DFT results

Q: What does r2SCAN meta-GGA give for CoRh6Pt2 (space group C2/m)?
A: The energy above the ground-state hull is 40 meV atom⁻¹, the atomization energy per atom is 5.43 eV/atom, the DOS at the Fermi level is 1.20 per eV per atom, the unrenormalised electronic heat capacity coefficient is 25.56 mJ/(mol K²), the mass per unit volume is 14.2 g/cm3 and the energy of formation including the spin-orbit interaction is -0.011 eV/atom.

Task: estimate the first-order quasi-harmonic phonons in HSE06 (with r2SCAN's k-mesh correction) result for cristobalite-type boron arsenate (BAsO4).
Answer: coefficient of linear thermal expansion αL at 300 K, averaged over directions (HSE06 hybrid functional) 4.9 ×10⁻⁶ K⁻¹, mean linear thermal expansion coefficient from 300 to 1000 K calculated with HSE06 7.1 ×10⁻⁶ K⁻¹, average Grüneisen parameter at 300 K (HSE06) 0.38, HSE06 thermal pressure coefficient at 300 K 0.77 MPa/K, B_Reuss at 300 K from HSE06 52.6 GPa and specific heat at constant pressure at 300 K calculated with HSE06 87.0 J/(mol K)
Experiment gives it a bulk modulus of 49 GPa (powder, high-pressure X-ray diffraction).

Task: estimate the r2SCAN meta-GGA result for BaCaPt2Ga4 (space group Amm2).
Answer: energy above the ground-state hull 54 meV atom⁻¹, atomization energy per atom 4.13 eV/atom, DOS at the Fermi level 0.43 per eV per atom, unrenormalised electronic heat capacity coefficient 8.08 mJ/(mol K²), mass per unit volume 8.02 g/cm3 and energy of formation including the spin-orbit interaction -0.763 eV/atom

Task: estimate the r2SCAN meta-GGA result for YSc2ZrSb2 (space group I4mm).
Answer: energy above the ground-state hull 80 meV atom⁻¹, atomization energy per atom 4.67 eV/atom, DOS at the Fermi level 0.79 per eV per atom, unrenormalised electronic heat capacity coefficient 11.16 mJ/(mol K²), mass per unit volume 5.89 g/cm3 and energy of formation including the spin-orbit interaction -0.847 eV/atom

Q: What does r2SCAN+rVV10 give for monoclinic Ba6BrGa2I3 (space group C2/m)?
A: The energy above the ground-state hull is 38 meV atom⁻¹, the atomization energy per atom is 3.39 eV/atom, the DOS at the Fermi level is 0.39 per eV per atom, the unrenormalised electronic heat capacity coefficient is 11.2 mJ/(mol K²), the mass per unit volume is 4.66 g/cm3 and the energy of formation including the spin-orbit interaction is -1.274 eV/atom.

Task: estimate the PBEsol+DMFT at 600 K with a fixed double counting result for rhombohedral Mn3NiY2 (space group R-3m) (double counting: fixed, bands: pbesol, kelvin: 600).
Answer: magnetic-ion character at the poorer band edge in DMFT, set to 0 if gapless or if a wide band determines the gap 0.00 % and electronic heat capacity coefficient by DMFT 28.8 mJ/(mol K²)

Q: What does r2SCAN meta-GGA give for Mg2PtZn (space group Cmcm)?
A: The energy above the ground-state hull is 0.0 meV atom⁻¹, the atomization energy per atom is 3.26 eV/atom, the DOS at the Fermi level is 0.34 per eV per atom, the unrenormalised electronic heat capacity coefficient is 3.16 mJ/(mol K²), the mass per unit volume is 7.58 g/cm3 and the energy of formation including the spin-orbit interaction is -0.600 eV/atom.

Task: estimate the r2SCAN meta-GGA result for half-Heusler IrSbZr.
Answer: lowest ω_opt(Γ) (< 0 if imaginary) 170.1 cm⁻¹, linear CTE α_avg (300 K) 6.418 ×10⁻⁶ K⁻¹, Grüneisen coefficient at a temperature of 300 K 1.696, isobaric heat capacity Cp at T = 300 K 71.67 J/(mol K) and S at 298.15 K 100.77 J/(mol K)

Task: estimate the r2SCAN+rVV10 result for cubic Ce3I3Ir (space group I4132).
Answer: energy above the ground-state hull 0.0 meV atom⁻¹, atomization energy per atom 4.88 eV/atom, DOS at the Fermi level 0.19 per eV per atom, unrenormalised electronic heat capacity coefficient 3.08 mJ/(mol K²) and mass per unit volume 6.90 g/cm3

Q: What does r2SCAN meta-GGA give for orthorhombic Al2Pd7Si2 (space group Imm2)?
A: The energy above the ground-state hull is 65 meV atom⁻¹, the atomization energy per atom is 4.81 eV/atom, the DOS at the Fermi level is 0.22 per eV per atom, the unrenormalised electronic heat capacity coefficient is 5.6 mJ/(mol K²) and the mass per unit volume is 8.86 g/cm3.

Task: estimate the r2SCAN, harmonic result for orthorhombic GeTi (space group Pnma).
Answer: first phonon band gap edge ratio from r2SCAN (upper/lower, 1 when there is no gap) 1, phonon zero-point energy computed with the r2SCAN functional 39.1 meV atom⁻¹ and phonon entropy at 298 K calculated with r2SCAN 54.8 J/(mol K)

Q: What does PBEsol+DMFT give for a (001)-oriented surface of tetragonal RhTi2 (space group I4/mmm) (4.8 Å thick)?
A: The electronic specific heat coefficient Cel/T is 12.252 mJ/(mol K²).

Q: What does PBEsol+DMFT give for monoclinic CuFe2Se4 (space group C2/m)?
A: The electronic specific heat coefficient Cel/T is 34.846 mJ/(mol K²).

Task: estimate the r2SCAN meta-GGA result for BaY6Si3B6O24F2 (space group P3m1).
Answer: Cv (T = 50 K) 76 J/(mol K), Cv (T = 100 K) 235 J/(mol K), Cv (T = 200 K) 491 J/(mol K), Cv (T = 298 K) 659 J/(mol K), Cv (T = 600 K) 903 J/(mol K) and Cv (T = 1000 K) 987 J/(mol K)

Q: What does PET-OMat, harmonic, at constant volume, on a structure that the potential relaxed and DFT didn't give for monoclinic Mn3S5Zr (space group C2/m)?
A: The harmonic phonon heat capacity at 298 K calculated with a machine-learned potential is 207.9 J/(mol K).

Task: estimate the r2SCAN meta-GGA result for tetragonal Ni2ScY (space group P4/mmm).
Answer: energy above the ground-state hull 45 meV atom⁻¹, atomization energy per atom 4.74 eV/atom, DOS at the Fermi level 0.66 per eV per atom, unrenormalised electronic heat capacity coefficient 6.20 mJ/(mol K²) and mass per unit volume 6.03 g/cm3

Task: estimate the DFT (PBEsol) result for stannite-type copper cadmium tin selenide (Cu2CdSnSe4).
Answer: lowest ω_opt(Γ) (< 0 if imaginary) 44.70 cm⁻¹, linear CTE α_avg (300 K) 6.404 ×10⁻⁶ K⁻¹, Grüneisen coefficient at a temperature of 300 K 0.731, isobaric heat capacity Cp at T = 300 K 192.08 J/(mol K) and S at 298.15 K 322.08 J/(mol K)

Q: What does r2SCAN meta-GGA give for zinc-blende manganese monoselenide (MnSe) (space group F-43m)?
A: The Cv (T = 50 K) is 17.8 J/(mol K), the Cv (T = 100 K) is 33.4 J/(mol K), the Cv (T = 200 K) is 44.4 J/(mol K), the Cv (T = 298 K) is 47.4 J/(mol K), the Cv (T = 600 K) is 49.2 J/(mol K) and the Cv (T = 1000 K) is 49.6 J/(mol K).
Experimentally, MnSe (α (B1), Fm-3m) has a heat capacity of 51.04 J/(mol K) (298 K).

Task: estimate the PBEsol+DMFT result for tetragonal Ge2LaMgRu2 (space group P4mm).
Answer: electronic specific heat coefficient Cel/T 5.958 mJ/(mol K²)

Q: What does r2SCAN+rVV10 give for cubic Bi3Pr4 (space group I-43d)?
A: The Cv (T = 50 K) is 107.8 J/(mol K), the Cv (T = 100 K) is 152.6 J/(mol K), the Cv (T = 200 K) is 168.7 J/(mol K), the Cv (T = 298 K) is 172.2 J/(mol K), the Cv (T = 600 K) is 173.6 J/(mol K) and the Cv (T = 1000 K) is 174.3 J/(mol K).

Q: What does DFT (PBEsol) give for In3NP2 (space group Imm2)?
A: The lowest ω_opt(Γ) (< 0 if imaginary) is 62.53 cm⁻¹, the linear CTE α_avg (300 K) is 4.655 ×10⁻⁶ K⁻¹, the Grüneisen coefficient at a temperature of 300 K is 0.679, the isobaric heat capacity Cp at T = 300 K is 131.40 J/(mol K) and the S at 298.15 K is 178.02 J/(mol K).

Task: estimate the r2SCAN meta-GGA result for tetragonal AlAuZr6 (space group P4/mmm).
Answer: energy above the ground-state hull 47 meV atom⁻¹, atomization energy per atom 5.44 eV/atom, DOS at the Fermi level 0.81 per eV per atom, unrenormalised electronic heat capacity coefficient 15.20 mJ/(mol K²), mass per unit volume 7.66 g/cm3 and energy of formation including the spin-orbit interaction -0.308 eV/atom

Task: estimate the PBEsol+DMFT result for tetragonal FeLaSi3 (space group I4mm).
Answer: electronic specific heat coefficient Cel/T 5.940 mJ/(mol K²)

Q: What does r2SCAN meta-GGA give for La4IrCu (space group P21/m)?
A: The energy above the ground-state hull is 43 meV atom⁻¹, the atomization energy per atom is 4.82 eV/atom, the DOS at the Fermi level is 1.14 per eV per atom, the unrenormalised electronic heat capacity coefficient is 16.08 mJ/(mol K²), the mass per unit volume is 7.55 g/cm3 and the energy of formation including the spin-orbit interaction is -0.360 eV/atom.

Task: estimate the PBEsol+DMFT result for orthorhombic perovskite strontium molybdenum trioxide (SrMoO3) (space group Imma) (ε_biax = +1.6% in the (001) plane).
Answer: electronic specific heat coefficient Cel/T 7.870 mJ/(mol K²)
When SrMoO3 (Imma) is measured, the Sommerfeld coefficient is 7.9 mJ/(mol K²) (roughly, from the heat capacity, on single crystals).

Task: estimate the PBEsol+DMFT result for orthorhombic MoPtRuTa (space group Pmmm).
Answer: electronic specific heat coefficient Cel/T 7.612 mJ/(mol K²)

Q: What does r2SCAN meta-GGA give for tetragonal Co4Ni4Rh (space group I4/mmm)?
A: The energy above the ground-state hull is 28 meV atom⁻¹, the atomization energy per atom is 4.77 eV/atom, the DOS at the Fermi level is 0.95 per eV per atom, the unrenormalised electronic heat capacity coefficient is 20.07 mJ/(mol K²) and the mass per unit volume is 9.57 g/cm3.

Task: estimate the r2SCAN meta-GGA result for cubic HfInNiPd (space group F-43m).
Answer: energy above the ground-state hull 53 meV atom⁻¹, atomization energy per atom 4.93 eV/atom, DOS at the Fermi level 0.61 per eV per atom, unrenormalised electronic heat capacity coefficient 5.80 mJ/(mol K²), mass per unit volume 11.59 g/cm3 and energy of formation including the spin-orbit interaction -0.552 eV/atom

Q: What does r2SCAN meta-GGA give for NaAu(SO4)2 (space group P21/c)?
A: The vib. entropy (50 K) is 32 J/(mol K), the vib. entropy (100 K) is 84 J/(mol K), the vib. entropy (200 K) is 172 J/(mol K), the vib. entropy (298 K) is 242 J/(mol K), the vib. entropy (600 K) is 404 J/(mol K) and the vib. entropy (1000 K) is 542 J/(mol K).

Q: What does r2SCAN+rVV10 give for orthorhombic AlC3Y3 (space group Pmma)?
A: The energy above the ground-state hull is 0.0 meV atom⁻¹, the atomization energy per atom is 6.23 eV/atom, the DOS at the Fermi level is 0.29 per eV per atom, the unrenormalised electronic heat capacity coefficient is 4.69 mJ/(mol K²) and the mass per unit volume is 4.39 g/cm3.

Q: What does r2SCAN meta-GGA give for Sr4La2MgRu2O12 (space group P4/nmm)?
A: The energy above the ground-state hull is 35 meV atom⁻¹, the atomization energy per atom is 5.73 eV/atom, the DOS at the Fermi level is 0.14 per eV per atom, the unrenormalised electronic heat capacity coefficient is 6.9 mJ/(mol K²) and the mass per unit volume is 6.07 g/cm3.

Task: estimate the PBEsol+DMFT result for a (110)-oriented surface of orthorhombic CoFe7 (space group Fmmm) (5.9 Å thick).
Answer: electronic specific heat coefficient Cel/T 69.344 mJ/(mol K²)